* monoclinic Li2CdCl4 in P2_1/m, #11, compare: mixture: GGA-PBE volume per atom (PBE) 23.48 Å^3/atom, PBE formation energy -1.522 eV/atom
* gamma''-NbNi3 in I4/mmm, compare: structure: GGA-PBE volume per atom (PBE) 12.41 Å^3/atom, PBE formation energy -0.306 eV/atom [expt.: volume 12.14 Å³/atom (diffraction); NbNi3 (Pmmn): formation enthalpy -130 kJ/mol (by calorimetry)]
* monoclinic Na3AsF6 in C2/m, #12, compare: mixture: GGA-PBE volume per atom (PBE) 15.67 Å^3/atom, PBE formation energy -2.473 eV/atom
* HP-Bi2O3 in P31c, compare: structure: GGA-PBE volume per atom (PBE) 16.86 Å^3/atom, PBE formation energy -1.148 eV/atom [expt.: Bi2O3 (P-421c): volume 16.91 Å³/atom (diffraction); Bi2O3 (P21/c): formation enthalpy -573.9 kJ/mol]
* rock-salt HfN in Fm-3m, compare: structure: GGA-PBE volume per atom (PBE) 11.75 Å^3/atom, PBE formation energy -1.656 eV/atom [expt.: volume 11.53 Å³/atom (diffraction), formation enthalpy -88.24 kcal/mol (cubic)]
* rhombohedral sodium trithiophosphate in R3m, #160, compare: structure: GGA-PBE volume per atom (PBE) 19.94 Å^3/atom, PBE formation energy -1.208 eV/atom [expt.: Na3POS3 (Cmc21): volume 20.36 Å³/atom (diffraction)]
* Pb2HfTiO6 in R3m, compare: mixture: GGA-PBE volume per atom (PBE) 13.67 Å^3/atom, PBE formation energy -2.386 eV/atom
* W2Te3Se in R3m, compare: mixture: GGA-PBE volume per atom (PBE) 28.13 Å^3/atom, PBE formation energy -0.183 eV/atom
* orthorhombic LiMgFeH7 in Pmn2_1, #31, compare: mixture: GGA-PBE volume per atom (PBE) 6.99 Å^3/atom, PBE formation energy -0.209 eV/atom
* beta-lithium aluminum hydride, compare: structure: GGA-PBE volume per atom (PBE) 8.94 Å^3/atom, PBE formation energy -0.137 eV/atom [expt.: LiAlH4 (P21/c): volume 11.47 Å³/atom (diffraction), formation enthalpy -116.3 kJ/mol (298.15 K)]
* monoclinic WNiIr in P2_1/m, #11, compare: mixture: GGA-PBE volume per atom (PBE) 13.80 Å^3/atom, PBE formation energy -0.224 eV/atom